Simulation summary

When Tl3NpPu2Te6 (space group C2/m) is calculated with HSE06, the calculated E_g is 1.39 eV.

We ran r2SCAN on Cu2Mn3Te4 (space group Pna21) and found that its magnetization M is 0.00 Bohr magnetons per atom.

When La8Ir4Au (space group R-3m) is calculated with r2SCAN, the imaginary part of the dielectric constant due to interband transitions at 3 eV is 10 and the imaginary part of the dielectric constant due to interband transitions at 5 eV is 7.1.

When a vacancy of Si next to interstitial F in diamond cubic Si (space group Fd-3m) is calculated with HSE06 (remark: the host may rearrange around v_Si(-2)), the E_bind (E_F at the CBM, positive if bound) is 1.93 eV.

We ran r2SCAN+U+rVV10 on C8H14CoO12 (space group P-1) and found that its m_e* (DOS) is 3.9 mₑ, its 300 K effective density of conduction-band states N_C is 2e+20 per cm³, its CB1–CB2 separation within the CBM spin channel is 0.39 eV, its exchange splitting between the conduction band minima of the two spin channels is 0.01 eV, its hole effective mass is 20 mₑ and its valence band DOS mass is 7.6 mₑ.

When CaMg5Zn2 (space group Immm) is calculated with r2SCAN, the elastic constant C11 is 40.2 GPa, the elastic constant C12 is 34.8 GPa, the elastic constant C13 is 32.2 GPa, the elastic constant C22 is 79.5 GPa, the elastic constant C23 is 22.8 GPa and the elastic constant C33 is 76.8 GPa.

We ran r2SCAN on Ag2Ga2Sn (space group C2/m) and found that its plasma frequency is 7.32 eV, its r.m.s. Fermi speed is 11.7 ×10⁵ m/s, its ρλ is 11.2 ×10⁻¹⁶ Ω m², its lowest plasma frequency ω_p is 6.26 eV, its largest principal value of ω_p is 8.03 eV and its ρλ product along the best axis is 9.66 ×10⁻¹⁶ Ω m².

We ran optPBE-vdW on NiAu2Zn3 (space group P4/mmm) and found that its density of electronic states g(E) within roughly 0.2 eV on either side of the Fermi level is 0.351 states/eV per atom.

When titanium monosilicide (space group Cmmm) is calculated with r2SCAN (remark: without LO-TO splitting), the ω_max(Γ) is 366 1/cm.

We ran r2SCAN on Pt3Cu3In2 (space group Pmmm) and found that its elastic constant C11 is 243 GPa, its elastic constant C12 is 143 GPa, its elastic constant C13 is 146 GPa, its elastic constant C22 is 221 GPa, its elastic constant C23 is 142 GPa and its elastic constant C33 is 234 GPa.

We ran r2SCAN on Sc2Zn2Ga (space group Cmmm) and found that its width of the photon-energy range with hyperbolic dispersion is 0.00 eV and its interband ε_2 averaged over 800–2500 nm is 28.

We ran r2SCAN+rVV10 on NbVS3 (space group P-3c1) and found that its largest atomic magnetic moment is 1.78 μ_B, its magnetization is 0.00 T and its ferromagnetic stabilization energy relative to the lowest competing magnetic order is -118 meV per magnetic atom.

When IrTe2 deposited on AlGaAs2(001) is calculated with r2SCAN, the interface energy E_int is 0.70 J/m^2.

We ran rev-vdW-DF2 on GeTiSe3 (space group R-3) (at 1.5 gigapascals) and found that its magnetization M is 0.00 Bohr magnetons per atom.

When Cs2RbK3I6 (space group C2/m) is calculated with r2SCAN+rVV10, the mean atomic volume is 48.2 Å3/atom.

In experiments on MgTi2O5 (Cmcm), the formation enthalpy is -2509 kJ/mol (298 K, NIST-JANAF thermochemical tables). When magnesium dititanate (space group P2_1) is calculated with r2SCAN, the formation energy from the elements is -3.27 eV atom⁻¹.